Simulation summary

Compound  Space group  System  Theory  Volume [Å³/atom]  expt.
NiMnI4  Imma  -  r2SCAN+U  33.1  -
antifluorite Na2Se  Fm-3m  at 1 GPa  PET-OMat-S (machine-learned potential)  25.7  Na2Se (Fm-3m) at ambient pressure: volume 26.31 Å³/atom (diffraction)
LaRu2  P6/mmm  -  PBEsol  21.9  LaRu2 (Fd-3m): volume 19.49 Å³/atom (diffraction)
LiCo2S2  P4mm  -  r²SCAN  16.1  -
Li2CuAuO4  Cmme  -  r²SCAN  10.7  -
LaOBr3  Cmc21  -  r2SCAN+rVV10  29.5  -
ScNiSn  Pnma  -  r²SCAN  18.0  volume 18.03 Å³/atom (diffraction)
Ba3SrZr2O8  Amm2  -  PBEsol  16.3  -
Ba3In2O5I2  I4/mmm  -  PBE  24.0  -
Li2CdSnS4  Pc  -  r²SCAN  22.9  Li2CdSnS4 (Pmn21): volume 22.48 Å³/atom (296 K, diffraction)
CoAlV2O8  C2/m  NM calculation  r²SCAN  9.4  -
actinium dihydride (AcH2)  Fm-3m  -  r²SCAN  17.3  -
cubic perovskite BZO  -  biaxial ε∥ = +2.4%, (110) plane  PW91  15.6  unstrained BaZrO3 (Pm-3m): volume 14.73 Å³/atom (diffraction)
Ag3ICl2  Cmcm  -  PBEsol  22.7  -
PdNiSn2  P-3m1  -  optB86b-vdW  18.6  -
K2Cu3RhO6  R-3m  -  r²SCAN  15.6  -